{"formula": "Na3CePu3S8", "sg": "R-3m", "xc": "r²SCAN+rVV10", "net spin moment [μB per atom]": 1.00}
{"formula": "TbRuGa3", "sg": "Pm-3m", "case": "ruthenium-99 Mössbauer spectra", "xc": "r²SCAN", "isomer shift at Ru nuclei with respect to a metallic Ru absorber [mm/s]": -0.42, "quadrupole coupling eQV_zz at the Ru site [mm/s]": 0.23, "zz component of the Ru electric-field-gradient tensor in its principal axis system [×10²¹ V/m²]": 3.03, "(V_xx − V_yy)/V_zz at the Ru site": 0.00}
{"formula": "wurtzite GaN", "sg": "P63mc", "case": "Be on Ga's site next to a vacancy of Ga", "xc": "r²SCAN", "remark": "Be_Ga–v_Ga can rearrange into a lower defect", "(-1/-2) CTL above the VBM [eV]": 1.26, "(-2/-3) CTL above the VBM [eV]": 1.67}
{"formula": "GeSe", "sg": "R-3m", "xc": "r²SCAN+D4", "volume per atom [A^3/atom]": 24.0, "observed": "GeSe (Pnma): volume 22.91 Å³/atom (diffraction)"}
{"formula": "monoclinic LaTaO4", "xc": "GGA-PBEsol", "ΔE (vs. Pbca phase) [meV per atom]": -21.30}
{"formula": "Ca3Al2P4", "sg": "C2/c", "case": "Ni on Al's site", "xc": "r²SCAN with HSE06 band edges", "(-2/-3) CTL above the VBM [eV]": 1.85, "(-2/-3) CTL below the CBM [eV]": 0.08}
{"formula": "FePt", "sg": "Pmma", "xc": "r²SCAN", "worst-axis resistivity scaling figure of merit ρ_0 × λ [×10⁻¹⁶ Ω m²]": 12.2, "charge-current spin polarization P_j [%]": 57}
{"formula": "SnPt2SSe5", "sg": "P3m1", "xc": "rev-vdW-DF2", "DOS near E_F (about ±0.2 eV) [states/eV per atom]": 0.120}